First-principles data

According to r2SCAN, As2HfSi2Zr (P4mm) (on the lattice of HfZrGe2As2) has a resistivity ρ at 300 K of 25.0 micro-ohm cm.
At the r2SCAN level, Hf2Ge (I4/mcm) shows a resistivity ρ at 300 K of 23.0 micro-ohm cm. In the lab, it shows a resistivity of 40 μΩ cm (polycrystal, 293 K, four-probe).
At the r2SCAN level, AlNi2Tb2 (Immm) shows a resistivity ρ at 300 K of 30.0 micro-ohm cm.
At the PBEsol level, AgPtY2 (Amm2) shows a resistivity ρ at 300 K of 20.0 micro-ohm cm.
At the PBEsol level, Gd2Mg3Ni2 (Cmmm) shows a resistivity ρ at 300 K of 27.0 micro-ohm cm.
At the PBEsol level, C40 Si2V (P6_222) shows a resistivity ρ at 300 K of 47.6 micro-ohm cm. When it is measured, the resistivity is 66.5 μΩ cm (293 K).
At the PBEsol level, CoPd7 (Fm-3m) shows a resistivity ρ at 300 K of 5.6 micro-ohm cm.
According to r2SCAN, Y3Ru (Pnma) has a resistivity ρ at 300 K of 130.0 micro-ohm cm.